DFT-HSE06 gives RbMgWN₃ (space group Cmcm, orthorhombic) a calculated band gap of 1.62 eV.
DFT-r2SCAN gives BiTiRuO₆ (space group P312, trigonal) a net magnetization of 0.00 μB/atom.
DFT-PBEsol gives Ta₄FeIr₃ (space group I4/mmm, tetragonal) a crystal density of 18.49 g/cc, an average nearest-neighbor distance of 2.725 Å, an a-axis lattice constant of 4.048 Å, a lattice parameter c of 14.87 Å and a mean distance between the tantalum site and the 14 closest atoms of 2.919 Å.
DFT-HSE06 predicts that a random alloy of ZnGe0.643Si0.357As2 (space group I-42d) has a calculated energy gap including spin-orbit interaction of 1.29 eV.
r2SCAN+rVV10 gives Ga₂Te₂Se (space group Cc, monoclinic) (300 K) a frequency at 50% cumulative lattice thermal conductivity of 27 cm^-1 and a frequency at 90% cumulative lattice thermal conductivity of 73 cm^-1.
PET-OMAD-S (machine-learned potential) predicts that orthorhombic BaF₂ (space group Pnma, orthorhombic) has a bulk elastic modulus of 56 GPa. As measured, BaF2 (Pnma) has a bulk modulus of 79 GPa (PbCl2 type).
r2SCAN+U+rVV10 gives Li2Mn3I8 (space group R-3m) an electron density-of-states effective mass of 4.8 m_0, an electron effective density of states (Nc) at 300 K of 2.6e+20 cm⁻³, an energy separation to the next conduction band of the same spin of 0.01 eV, an effective mass (holes) of 1.9 m_0, an effective hole mass for density of states calculations of 4.4 m_0 and a VB effective density of states at 300 K of 2.3e+20 cm⁻³.
DFT-HSE06 predicts that a Te_Cu center in cuprite Cu₂O (1-in-16 replacement) has a calculated widest gap in the density of states around EF of 1.230 eV and a calculated E_LUMO − E_HOMO of 0.000 eV. Measurements on undoped Cu2O (Pn-3m) find a band gap of 2.1 eV (298 K).
r2SCAN+rVV10 and r2SCAN predicts that AgAlTe₂ (space group Pmn2₁, orthorhombic) (remark: signs depend on the cell's orientation) has a piezoelectric polarisation per unit strain, e15 of 0.11 C/m², a piezoelectric polarisation per unit strain, e24 of 0.12 C/m², a piezoelectric polarisation per unit strain, e31 of 0.03 C/m², a piezoelectric polarisation per unit strain, e32 of 0.06 C/m² and a piezoelectric polarisation per unit strain, e33 of 0.03 C/m².
DFT-r2SCAN gives Li2MoO4 (space group R-3) a formation enthalpy of -2.32 eV atom⁻¹. In experiments on Li2MoO4 (R-3), the formation enthalpy is -1520 kJ/mol, or -2.251 eV/atom (298.15 K, National Bureau of Standards evaluation of thermochemical measurements).
a dielectric-dependent hybrid+SOC predicts that the junction between LaInO3 and Pb0.5Sr0.5HfO3 grown on Pb0.5Sr0.5HfO3(001) (remark: this method failed a lab check: barrier for electrons) has a conduction band offset ΔEc (positive if lower in LaInO₃) of -0.009 eV.
DFT-r2SCAN gives Sr₂AlO₃F (space group P4/nmm, tetragonal) an electric field gradient Vzz at Al of 1.25 ×10²¹ V/m², a quadrupole asymmetry parameter for aluminum of 0.00, an absolute value of the nuclear quadrupole coupling constant of aluminum of 4.43 MHz, a highest Al NQR frequency of 1.33 MHz, an electric field gradient Vzz at F of -0.69 ×10²¹ V/m² and a quadrupole asymmetry parameter for fluorine of 0.00.